DFT results

* GdVO4 [I4_1/amd]: PBEsol volume per atom 13.5 Å³ per atom [expt.: volume 13.86 Å³/atom (293 K, diffraction)]
* CoFeP2O7 [P1]: r2SCAN+U average Co Bader charge 1.50 e, average Fe Bader charge 1.55 e, average P Bader charge 3.90 e, average O Bader charge -1.55 e
* LuIrAl(10-10) surface [P-62m], film 6.0 angstroms in thickness: HSE06 calculated energy gap 0.00 eV
* ordered Ba1.5Ca0.5Si(1 1 0) surface [Ibam], terminated by Si over Ba: r2SCAN surface energy averaged over both terminations 0.60 J/m^2, mean tensile surface stress τ (in-plane average) 0.1 N/m
* AgZnVO4 [I-4], Si on V's site: HSE06 (remark: further charges may be stable) (0/1−) thermodynamic transition level above the valence band edge 0.96 eV, (0/1−) thermodynamic transition level below the conduction band edge 2.80 eV
* Cu2Si2O5 [C2]: r2SCAN magnetic moment 0.00 μB per atom
* pyrite-type OsS2: r2SCAN heat of formation -0.50 eV per atom [expt.: formation enthalpy -34.9 kcal/mol (298 K)]
* Ba2GdInSe5 [Cmc2_1]: LAK heat of formation -1.86 eV per atom
* K3EuGe2O7 [P6_3/mmc]: r2SCAN saturation magnetic polarisation Js 0.30 T
* Ba2SiO4 [P2_1/m]: r2SCAN one-dimensional rms displacement of Ba atoms at 298 K 0.105 Å, one-dimensional rms displacement of Si atoms at 298 K 0.094 Å, one-dimensional rms displacement of O atoms at 298 K 0.120 Å
* Fd-3m LuRh2(100) on Ibam Ba2ZnBi2(010): r2SCAN+rVV10 minimum distance across the interface d_min 2.74 Å, interface dipole potential 1.75 eV
* Ga4SnSb2Se [I-42m], at a temperature of 300 K: r2SCAN+rVV10 phononic part of the thermal conductivity 11 W m⁻¹ K⁻¹, lattice thermal conductivity without isotope scattering 11 W m⁻¹ K⁻¹, phonon thermal conductivity for a grain size of 100 nm 4.9 W m⁻¹ K⁻¹, lattice thermal diffusivity αL 7.6 mm²/s, CV 1.44 MJ/(m³ K), heat-capacity-weighted mean anharmonic linewidth relative to frequency (%) 0.78